Computed values

| formula | symmetry | case | method | remark | result | measured |
|---|---|---|---|---|---|---|
| CsCuPuS$_{3}$ | Cmcm, #63 | - | r²SCAN+rVV10 | - | ΔE$_{f}$ -1.53 eV per atom | - |
| Cu$_{2}$MgSiS$_{4}$ | I$\bar{4}$2m, #121 | - | HSE06 | - | computed bandgap energy 2.98 eV | Cu2MgSiS4 (Pmn21): band gap 3.2 eV (powder, UV/Vis/NIR diffuse reflectance) |
| sodium hexafluoroplatinate | P321, #150 | valence-band holes | r²SCAN + SOC | The holes are so heavy that they may hop rather than move in bands, which the calculation assumes | Seebeck coefficient at room temperature and a carrier concentration of 1e+18 cm⁻³ 803 μV K⁻¹; Seebeck coefficient at room temperature and a carrier concentration of 1e+19 cm⁻³ 605 μV K⁻¹; Seebeck coefficient at room temperature and a carrier concentration of 1e+20 cm⁻³ 406 μV K⁻¹; Seebeck coefficient at room temperature and a carrier concentration of 1e+21 cm⁻³ 200 μV K⁻¹ | - |
| BaSrCaZn | P4mm | - | r²SCAN | - | slope of ln(magnetic moment) vs. ln(volume) -0.35; bulk modulus (K) 16.8 GPa | - |
| Ba2LaFeO5 | P21/c | - | r²SCAN+U | - | energy separation to the next valence band of the same spin 0.00 eV | - |
| RbAuTe$_{2}$ | P4/mbm, #127 | - | r²SCAN+rVV10 | - | net spin moment 0.00 μB/atom | - |
| Sc–AlGaAs$_{2}$(110) interface | - | - | r²SCAN with HSE06 band edges | this method failed a lab check: a barrier's change between two contacts on one III–V crystal; this method failed a lab check: a barrier's change between two nitrides or other such compounds on Si or Ge | n-type barrier height 0.60 eV; p-type barrier height 1.14 eV | - |
| LuAlO3 | P63/mmc | - | r²SCAN | - | mass per unit volume 7.35 g/cm^3; energy above the convex hull of competing phases 83 meV per atom; cohesive energy E$_{c}$ 6.82 eV per atom | LuAlO3 (perovskite, Pnma): density 8.3 g/cm³ (single crystal, Ce-activated) |
| Cr2RuN | R3m | - | r²SCAN | - | imaginary part of the dielectric constant due to interband transitions at 0.5 eV 88; imaginary part of the dielectric constant due to interband transitions at 0.75 eV 57; imaginary part of the dielectric constant due to interband transitions at 1 eV 48; imaginary part of the dielectric constant due to interband transitions at 1.25 eV 42; imaginary part of the dielectric constant due to interband transitions at 1.5 eV 39; imaginary part of the dielectric constant due to interband transitions at 2 eV 37 | - |
| Ba2B10O17 | P-1 | on the r2SCAN structure | evGW0 | - | computed bandgap energy 9.37 eV | - |
| TaNb$_{2}$O$_{3}$ | P4/mmm, #123 | - | r²SCAN | - | resistivity ρ at 300 K 19.9 μΩ·cm | - |
| Ba8Mn8O21 | Pm | - | r²SCAN+U shifted to the HSE06 gap | - | computed onset energy in excess of the band gap E$_{g}$ 0.14 eV; optical absorption edge at 10 μm⁻¹ (direct transitions only) 3.08 eV; direct-transition absorption coefficient α(589 nm) 0.00 per μm; photovoltaic efficiency limit of a 0.5 μm film from direct optical transitions 9.2 % | - |
| Au4ZnIn2Sn3 | P3m1 | - | r²SCAN | - | resistivity–mean free path product along the worst axis 35.2 ×10⁻¹⁶ Ω m² | - |
| LaPd$_{2}$Cd$_{3}$ | P6/mmm, #191 | - | r²SCAN | - | ΔE$_{f}$ -0.53 eV per atom | - |
| zincblende cadmium sulphide | F$\bar{4}$3m, #216 | +2.4% uniaxial strain along [111], other dimensions held | r²SCAN | - | E$_{strain}$ 4.285 meV per atom; uniaxial stress (tension positive) 2.239 GPa | - |
| C$_{13}$H$_{12}$O$_{2}$S$_{2}$ | P2$_{1}$, #4 | - | r²SCAN+rVV10 | - | mean atoms-in-molecules (AIM) charge on C 0.08 e; mean atoms-in-molecules (AIM) charge on H 0.07 e; mean atoms-in-molecules (AIM) charge on O -1.19 e; mean atoms-in-molecules (AIM) charge on S 0.26 e | - |